Calculated properties

GGA-PBEsol run on RhRuBaP2 in I-4m2, no. 119 finished: heat of formation = -1.04 eV atom⁻¹
GGA-PBEsol run on In3TlBa4Sb4 in Cm, no. 8 finished: heat of formation = -0.69 eV atom⁻¹
r2SCAN+U run on MnO2H in Cc, no. 9 finished: heat of formation = -1.65 eV atom⁻¹; vs experimental value: MnO2H (monoclinic, P21/c): formation enthalpy -577 kJ/mol (298 K)
RPA@r2SCAN run on ordered TaCoSi0.5Ge0.5 in Pm, no. 6 finished: heat of formation = -0.08 eV atom⁻¹
r2SCAN+U run on V3Ba2O9 in P21, no. 4 finished: heat of formation = -2.85 eV atom⁻¹
r2SCAN+rVV10 run on monoclinic MoZnO4 finished: heat of formation = -2.04 eV atom⁻¹; vs experimental value: MoZnO4 (P-1): formation enthalpy -1.9687 eV/atom
r²SCAN run on LaY2Mg3Ir2Pd in Amm2 finished: heat of formation = -0.69 eV atom⁻¹
MS-B86bl run on Al3Rh in Cmcm, no. 63 (remark: doubtful: it includes the strain energy of another functional's geometry) finished: heat of formation = -0.69 eV atom⁻¹
r²SCAN run on SnAgPd2 in P4/mmm, no. 123 (remark: doubtful: it relaxed to a cell whose proportions differ from the given one's by over 8%) finished: heat of formation = -0.33 eV atom⁻¹
r²SCAN run on SiS2 in I41/acd, no. 142 finished: heat of formation = -0.75 eV atom⁻¹; vs experimental value: SiS2 (Ibam): formation enthalpy -250.6 kJ/mol (298 K)
AM05 run on Pd3Ti in I4/mmm, no. 139 finished: heat of formation = -0.62 eV atom⁻¹; vs experimental value: Pd3Ti (P63/mmc): formation enthalpy -260 kJ/mol (powder, direct synthesis calorimetry)
r2SCAN+rVV10 run on SnMoS4 in Cm finished: heat of formation = -0.48 eV atom⁻¹